{"formula": "trigonal niobium telluride (Nb5Te8)", "sg": "P312", "xc": "r2SCAN+rVV10", "nearest-neighbour bond length d(Nb–Te) [Å]": 2.78}
{"formula": "MgAg8Ga6", "sg": "R-3", "xc": "DFT (r2SCAN)", "ε1 at 633 nm": -24, "ε2 at 633 nm": 19}
{"formula": "hexagonal lanthanum rhodium boride (LaRh3B2)", "sg": "P6/mmm", "xc": "DFT (r2SCAN)", "cell volume per atom [Å3/atom]": 14, "measured": "volume = 13.63 Å³/atom (diffraction)"}
{"formula": "rhombohedral LaYPTe", "sg": "R3m", "xc": "r2SCAN+rVV10", "mean atoms-in-molecules (AIM) basin volume for La [Å3]": 23.0, "mean atoms-in-molecules (AIM) basin volume for Y [Å3]": 17.2, "mean atoms-in-molecules (AIM) basin volume for P [Å3]": 32.0, "mean atoms-in-molecules (AIM) basin volume for Te [Å3]": 40.8}
{"formula": "orthorhombic TiBr2Cl", "sg": "Amm2", "case": "(100) in-plane biaxial strain of -1%", "xc": "PBEsol+DMFT", "largest lasting magnetic moment of any d shell in the paramagnetic regime [Bohr magnetons]": 0.546, "max. d-shell μ_inst [Bohr magnetons]": 1.440, "quasiparticle mass renormalisation": 1.652}
{"formula": "orthorhombic ordered Hf1.25Zr1.75N4", "sg": "Amm2", "xc": "hybrid DFT (HSE06)", "calculated minimum direct band gap [eV]": 0.98, "ρ [g/cm³]": 8.67, "E_hull (compound itself excluded from the hull) [meV atom⁻¹]": 26}
{"formula": "YRh2GaSi", "sg": "P4/nmm", "xc": "BEEF-vdW", "mean density of states in a window of roughly ±0.2 eV centred on EF [states/eV per atom]": 0.620}
{"formula": "trigonal CsPtIO6", "sg": "P312", "xc": "DFT (r2SCAN)", "electron effective mass mn* (density of states) [m0]": 3.1, "Nc at 300 K [per cm³]": 1.4e+20, "energy distance from the lowest conduction band to the next [eV]": 0.65, "hole effective mass mp* [m0]": 14, "hole density-of-states effective mass [m0]": 26, "valence band effective density of states Nv at 300 K [per cm³]": 3.4e+21}